When AlB2-type TiB2 [P6/mmm] is calculated with r²SCAN, the modulus of rigidity is 266 GPa, the modulus of elasticity in tension is 596 GPa, the Poisson's ratio (μ) is 0.12, the D_calc is 4.52 g/cc, the incompressibility K is 258 GPa and the elastic anisotropy index Aᵁ is 0.15. When TiB2 (P6/mmm) is measured, the shear modulus is 249 GPa (ceramic), the Young's modulus is 560 GPa (ceramic, >95% dense), the Poisson's ratio is 0.1144 (ceramic, hot pressed, 98.9% TiB2, 1% void fraction), the density is 4.5 g/cm³ (hexagonal, hP3) and the bulk modulus is 260 GPa (powder, high-pressure X-ray diffraction). When Ca2Pt4GaSi3 [P-4m2] is calculated with r²SCAN, the modulus of rigidity is 20.9 GPa, the modulus of elasticity in tension is 59.6 GPa, the Poisson's ratio (μ) is 0.43, the D_calc is 9.53 g/cc, the incompressibility K is 132 GPa and the elastic anisotropy index Aᵁ is 31. When cubic TaRu3 [Pm-3m] is calculated with GGA-PBEsol, the modulus of rigidity is 146 GPa and the modulus of elasticity in tension is 378 GPa. We ran r2SCAN+U on Cu2V3(P5TeO20)(PO4) [P1] and found that its modulus of rigidity is 52.0 GPa, its modulus of elasticity in tension is 132 GPa, its Poisson's ratio (μ) is 0.27, its D_calc is 3.75 g/cc, its incompressibility K is 86.4 GPa and its elastic anisotropy index Aᵁ is 0.54. When trigonal Mg2ZnP2 [P3m1] is calculated with r2SCAN+rVV10, the modulus of rigidity is 37 GPa and the modulus of elasticity in tension is 94 GPa. When orthorhombic ordered In0.5Ga0.5N [Pmc21] is calculated with r²SCAN, the modulus of rigidity is 78.1 GPa, the modulus of elasticity in tension is 202 GPa, the Poisson's ratio (μ) is 0.30, the D_calc is 6.61 g/cc, the incompressibility K is 165 GPa and the elastic anisotropy index Aᵁ is 0.12. We ran r²SCAN on monoclinic Hf2TiO6 [P21/c] and found that its modulus of rigidity is 72 GPa and its modulus of elasticity in tension is 188 GPa. We ran r²SCAN on rhombohedral Fe2Co2Al [R-3m] and found that its modulus of rigidity is 106 GPa and its modulus of elasticity in tension is 265 GPa. We ran r²SCAN on rhombohedral Sc2Cu2Zn15 [R-3m] and found that its modulus of rigidity is 51.2 GPa, its modulus of elasticity in tension is 132 GPa, its Poisson's ratio (μ) is 0.29, its D_calc is 7.16 g/cc, its incompressibility K is 103 GPa and its elastic anisotropy index Aᵁ is 0.08. We ran r2SCAN+rVV10 on trigonal Hf4In2C3Bi2 [P-3m1] and found that its modulus of rigidity is 27 GPa and its modulus of elasticity in tension is 71 GPa. We ran r²SCAN on monoclinic La2CuZn2 [C2/m] and found that its modulus of rigidity is 16.9 GPa, its modulus of elasticity in tension is 45.7 GPa, its Poisson's ratio (μ) is 0.35, its D_calc is 6.77 g/cc, its incompressibility K is 51.6 GPa and its elastic anisotropy index Aᵁ is 0.99. When orthorhombic LiTa2Se4 [Pnnm] is calculated with r2SCAN+rVV10, the modulus of rigidity is 38 GPa and the modulus of elasticity in tension is 94 GPa.